formula	space group	case	functional	result	experiment
hexagonal RuCo5Cu2	P-6m2	-	PBEsol+DMFT	Sommerfeld parameter γ 83.12 mJ/(mol K²)	-
tetragonal AgCu2TaS4	P-42m	-	r²SCAN, harmonic, at constant volume	Cv (r2SCAN, harmonic, T = 298 K) 181.6 J/(mol K)	-
Ta2NbC3	Amm2	-	PBEsol+DMFT	Sommerfeld parameter γ 11.334 mJ/(mol K²)	-
monoclinic La3FeAu	C2/m	-	PBEsol+DMFT	Sommerfeld parameter γ 42.245 mJ/(mol K²)	-
rhombohedral Fe3Sn2	R-3m	-	PBEsol+DMFT	Sommerfeld parameter γ 120.00 mJ/(mol K²)	-
rhombohedral PtTe	R-3m	-	r2SCAN meta-GGA	superconducting pairing gap 0.034 meV; London magnetic penetration depth 40 nm; SC coherence length (ξ) 3600 nm; phonon-enhanced Sommerfeld coefficient 3.0 mJ/(K² mol of formula units); electronic density of states N(EF) for both spin directions 0.45 per eV per atom; plasma frequency 5.9 eV	Sommerfeld coefficient = 3 mJ/(mol K²) (from 0.63 to 2.3 K, from the heat capacity, on a single crystal)
tetragonal LiSr2CoN2	P42/mnm	-	r2SCAN meta-GGA	phonon entropy Sph(50 K) 12.6 J/(mol K); phonon entropy Sph(100 K) 45.0 J/(mol K); phonon entropy Sph(200 K) 106.8 J/(mol K); phonon entropy Sph(298 K) 154.2 J/(mol K); phonon entropy Sph(600 K) 249.0 J/(mol K); phonon entropy Sph(1000 K) 323.4 J/(mol K)	-
tetragonal nickel monoboride (NiB)	I41/amd	-	PBEsol+DMFT	Sommerfeld parameter γ 2.944 mJ/(mol K²)	-
tetragonal PtAl4	I4/mmm	-	r2SCAN meta-GGA	lowest optical phonon frequency at Γ (imaginary shown as negative) 79.33 cm⁻¹; average linear CTE at 300 K 14.53 10⁻⁶/K; linear thermal expansion coefficient perpendicular to the c axis at 300 K 14.27 10⁻⁶/K; CTE ∥ c at 300 K 15.05 10⁻⁶/K; mode-averaged Grüneisen parameter at T = 300 K 2.133; Cp at 300 K 117.60 J/(mol K)	-
cubic palladium silicide (Pd2Si)	Fm-3m	-	PBEsol+DMFT	Sommerfeld parameter γ 3.954 mJ/(mol K²)	Pd2Si (P-62m): Sommerfeld coefficient = 1.659 mJ/(mol K²) (low-temperature specific heat)
cubic ZnNi3O4	Pm-3n	-	PBEsol+DMFT	Sommerfeld parameter γ 113.60 mJ/(mol K²)	-
AlB2-type zirconium diboride (ZrB2)	-	-	GGA-PBEsol	average linear CTE at 300 K 4.656 10⁻⁶/K; mode-averaged Grüneisen parameter at T = 300 K 1.330; Cp at 300 K 48.18 J/(mol K); S_298.15 34.89 J/(mol K)	linear thermal expansion coefficient = 6.88 10⁻⁶/K (hexagonal, ceramic), heat capacity = 48.6 J/(mol K) (298 K), standard entropy = 35.9 J/(mol K) (298 K)
tetragonal TiTaN	P4/mmm	-	PBEsol+DMFT	Sommerfeld parameter γ 2.721 mJ/(mol K²)	-
Li4Si2H	Cmmm	-	r2SCAN meta-GGA	energy above the convex hull 0.0 meV per atom; atomisation energy per atom 2.88 eV/atom; density of states at the Fermi level 0.08 per eV per atom; unrenormalised electronic heat capacity coefficient 1.33 mJ/(mol K²); crystallographic density Dx 1.55 g/cm3	-
tetragonal Pd9PtAl2	P4/mmm	-	r2SCAN meta-GGA	energy above the convex hull 43 meV per atom; atomisation energy per atom 4.57 eV/atom; density of states at the Fermi level 0.81 per eV per atom; unrenormalised electronic heat capacity coefficient 22.9 mJ/(mol K²); crystallographic density Dx 11.4 g/cm3; formation energy E_f calculated with spin–orbit coupling (SOC) -0.426 eV/atom	-
MnRu2Co	I4/mmm	on the lattice of MnFe2Co	PBEsol+DMFT	Sommerfeld parameter γ 19.792 mJ/(mol K²)	-